According to DFT-r2SCAN, YCo$_{2}$Ni$_{3}$Si$_{3}$ in Cmcm, orthorhombic has a volumetric mass density of 6.42 g/cm^3, a ΔE vs. competing phases of 43 meV/atom, a cohesive energy of 5.21 eV per atom and a N(E$_{F}$) of 0.43 per eV per atom.
According to DFT-r2SCAN, rubidium chromate in Pnma, orthorhombic has a volumetric mass density of 3.68 g/cm^3, a ΔE vs. competing phases of -193 meV/atom and a cohesive energy of 4.48 eV per atom. When it is measured, the density is 3.518 g/cm³ (298 K).
According to r2SCAN+rVV10, TeSe$_{2}$ in Pbca, orthorhombic (no spin) has a ΔH$_{f}$ of 0.09 eV per atom.
According to PBE0@PBE, anti-La2O3-type Mg$_{3}$Sb$_{2}$ (at 1 GPa) has a calculated energy gap of 1.15 eV. When Mg3Sb2 (P-3m1) at ambient pressure is measured, the band gap is 0.8 eV.
According to DFT-PBEsol, Mg$_{3}$SeTe$_{2}$ in P3m1, trigonal (-1% biaxial strain in the (0001) plane) has a frequency of the lowest Γ-point optical mode (negative values denote imaginary frequencies) of 30.74 1/cm, an average high-frequency dielectric constant of 5.399 and a long-wavelength refractive index n$_{∞}$ averaged over polarisation directions of 2.324.
According to DFT-PBEsol, C15 ZrZn$_{2}$ (-2% uniaxial strain along [001]) (remark: doubtful: the k-mesh, or the interpolation on it, may be too coarse) has a λ$_{e}$-ph of 0.723.
According to DFT-r2SCAN, NaAlSnS$_{4}$ in I$\bar{4}$, tetragonal has a volume per atom of 25.7 Å3/atom.
At the DFT-r2SCAN level, MnCr$_{2}$VSe$_{6}$ in R$\bar{3}$, rhombohedral shows a magnetic moment per atom of 1.20 Bohr magnetons per atom.
At the DFT-r2SCAN level, ThNi2P2 in Pnma shows a volume per atom of 15.8 Å3/atom.
According to DFT-r2SCAN, B2 SrCd has a λ$_{e}$-ph of 0.375 and a mean free path l$_{e}$ of conduction electrons at room temperature of 7.689 nm.
According to PBEsol's harmonic phonons, ThH2Br2 in R-3m has a fixed-lattice zero-point renormalisation (ZPR) of the band gap of -256 meV and a fixed-cell bandgap shift ΔE$_{g}$ at room temperature of -428 meV.
At the DFT-r2SCAN level, ZrTiNi6 in P63/mmc shows a volumetric mass density of 8.43 g/cm^3, a cohesive energy of 5.21 eV per atom and a N(E$_{F}$) of 0.201 per eV per atom.
At the DFT-HSE06 level, niobium pentachloride in C2/m, monoclinic shows a calculated minimum direct band gap of 3.32 eV.
According to r2SCAN, of the electrons alone, at long wavelengths, Tl2Ge2Te3 in C2 has a linear birefringence of 1.530 and a refractive index of 4.860.
At the DFT-PBEsol level, NbHfCN in P4/mmm shows a frequency of the lowest Γ-point optical mode (negative values denote imaginary frequencies) of 174.5 1/cm, a ρ$_{ab}$ (phonon-limited, 300 K) of 17.37 micro-ohm cm, a c-axis ρ$_{e}$-ph at room temperature of 17.67 micro-ohm cm, a λ$_{e}$-ph of 0.774 and a mean free path l$_{e}$ of conduction electrons at room temperature of 4.470 nm.
According to DFT-PBE, fluorite titanium dioxide in Fm$\bar{3}$m, cubic has a calculated energy gap of 1.17 eV. When TiO2 (phase not stated) is measured, the band gap is 3.0 eV (bulk).
According to G0W0 with the Bethe-Salpeter equation (from r2SCAN), Y$_{2}$O$_{2}$BrCl in R3m, rhombohedral has a lowest direct exciton energy (G0W0+BSE) of 5.95 eV and a calculated E$_{b}$ of the optical-gap exciton of 0.70 eV.
According to DFT-PBEsol, cubic strontium fluoride (-2.4% biaxial strain in the (001) plane) has a frequency of the lowest Γ-point optical mode (negative values denote imaginary frequencies) of 231.6 1/cm, a mean κ$_{lat}$ (T = 300 K) of 11.86 W/m-K, an in-plane (⊥ c) lattice thermal conductivity at room temperature of 11.92 W/m-K, a c-axis κ$_{lat}$ at room temperature of 11.74 W/m-K and a direction-averaged lattice contribution to the thermal conductivity at room temperature with every element isotopically pure of 11.88 W/m-K. Experimentally, unstrained SrF2 (Fm-3m) has a thermal conductivity of 8 W/(m K) (295 K) and a thermal conductivity of 9.035 W/(m K) (300 K). Experimentally, unstrained SrF2 (cubic, Fm-3m) has a thermal conductivity of 8.3 W/(m K) (single crystal, 300 K).
At the DFT-PBEsol level, rock salt tantalum carbide (at 10 GPa) (remark: without LO-TO splitting) shows a maximum zone-center phonon frequency (no LO-TO splitting) of 593 1/cm.
At the DFT-HSE06 level, RaBiO$_{2}$I in Cmcm, orthorhombic shows a calculated minimum direct band gap of 4.05 eV.
At the r2SCAN+U level, TiTcO$_{4}$ in P2/c, monoclinic shows a magnetic moment per atom of 0.00 Bohr magnetons per atom.
According to DFT-r2SCAN, Sr$_{2}$SnS$_{3}$F$_{2}$ in Pnma, orthorhombic has a volumetric mass density of 4.22 g/cm^3, a ΔE vs. competing phases of -28 meV/atom and a cohesive energy of 4.61 eV per atom.
According to DFT-HSE06, K$_{2}$Li$_{2}$GeS$_{4}$ in P2/c, monoclinic has a ΔH$_{f}$ of -1.20 eV per atom.
According to DFT-r2SCAN, LuFe2Ge2 in Pbcm has a volume per atom of 15.2 Å3/atom.